Computed values

Mg3Te2Se in Cc, Al_Mg, 4a site at x = 0.01, y = 0.24, z = 0.52, growth conditions giving the lowest defect formation energy
functional: r2SCAN+rVV10 with HSE06 band edges
formation energy with Fermi level in mid gap: 0.04 eV

CaZnAl in C2/m
functional: DFT (r2SCAN)
shear modulus: 37.0 GPa
Young's modulus: 90.1 GPa
Poisson ratio: 0.22
density: 3.41 g/cm³
hydrostatic bulk modulus: 52.9 GPa
universal anisotropy index: 0.38

Ba3AlHO4 in Pnma, temperature: 300 K
functional: DFT (r2SCAN)
median free path (heat carriers): 27 nm
median speed (heat carriers): 2.4 km/s
median lifetime (heat carriers): 9.1 ps

Hf4AuGaN2 in P-6m2
functional: vdW-DF2
density of states within about 0.2 eV of the Fermi level: 0.371 states/eV per atom

orthorhombic As2O5
functional: HSE06+D3
volume: 12.0 Å³ per atom
experiment: volume = 12.07 Å³/atom (diffraction)

P2S7 in P21/c
functional: r2SCAN+rVV10
mean Bader basin volume (P): 10.2 Å³
mean Bader basin volume (S): 28.4 Å³

LiAlSe2 in I-42d
functional: DFT (PBEsol)
remark: without LO-TO splitting
top optical phonon: 375 cm⁻¹

C8H8O4F2 in P-1
functional: r2SCAN+rVV10
nearest neighbours (C–H): 1.08 Å
nearest neighbours (C–O): 1.21 Å
nearest neighbours (C–C): 1.34 Å
nearest neighbours (C–F): 1.34 Å

SrAl2S4 in Cccm, temperature: 600 K
functional: DFT (r2SCAN)
lattice thermal conductivity within one 100 nm grain (a): 3.5 W/(m K)
lattice thermal conductivity within one 100 nm grain (b): 1.0 W/(m K)
lattice thermal conductivity within one 100 nm grain (c): 0.94 W/(m K)

MgBiSbF12 in P1, (001) plane strained biaxially by -1.5%
functional: r2SCAN+D3(BJ)
lowest optical phonon at the zone centre (negative if imaginary): 73.94 cm⁻¹

uzonite (As4S5)
functional: full matrix elements in PBEsol, on HSE06's bands
hole mobility from full matrix elements: 6 cm²/(V s)

Hf3CS3 in P2_1/m
functional: DFT (r2SCAN)
bulk modulus: 98 GPa

GaAlB2P4 in Amm2, at the lattice parameters of GaAlB2As4
functional: DFT (r2SCAN)
computed band gap: 1.25 eV

HfNb2C3 in Immm
functional: DFT (r2SCAN)
volume: 11.6 Å³ per atom

Pb2As3O6Br in P2_1/m
functional: r2SCAN+rVV10
net moment: 0.00 μB per atom

Y2Pd4SnSi3 in Amm2, at the lattice parameters of Y2Mn4SnSi3
functional: PET-OMat-S (machine-learned potential)
lowest optical phonon at the zone centre (negative if imaginary): 65.85 cm⁻¹

Ba2CaIn2O6 in I4/mmm, holes
functional: r2SCAN with spin–orbit coupling
highest power factor over relaxation time (with a coefficient of at least 100 microvolt per K, 300 K): 6.6 ×10¹⁰ W/(m K² s)

SrNi3Ge2 in P6_3/mmc
functional: DFT (r2SCAN)
mean Bader charge (Sr): 1.37 e
mean Bader charge (Ni): -0.22 e
mean Bader charge (Ge): -0.35 e

Ni3GaGe4Si in Imm2, (031) slab, nonmagnetic calculation
functional: DFT (r2SCAN)
surface energy: 0.92 J/m²

ordered AlP0.5Sb0.5 in R3m, uniaxially strained by +0.75% along [0001]
functional: hybrid DFT (HSE06)
computed smallest direct gap: 1.242 eV
energy relative to the unstrained cell: 0.550 meV/atom
uniaxial stress, positive in tension: 0.951 GPa

CsNS2O4F2 in P21/c, (10-1) surface, ending in O over N, from the bulk band edges
functional: hybrid DFT (HSE06)
surface ionization energy: 8.82 eV

tetragonal PbO, Pb_i, under the most favorable growth conditions for the defect
functional: r2SCAN+rVV10 with HSE06 band edges
remark: further charges may be stable
formation energy with Fermi level in mid gap: 3.28 eV

LiMgPO4 in Pnma
functional: DFT (r2SCAN)
bulk modulus: 97 GPa

Li2Co3NbO8 in P63mc
functional: hybrid DFT (HSE06)
computed widest gap near the Fermi level: 3.432 eV
computed gap between filled and empty levels: 3.432 eV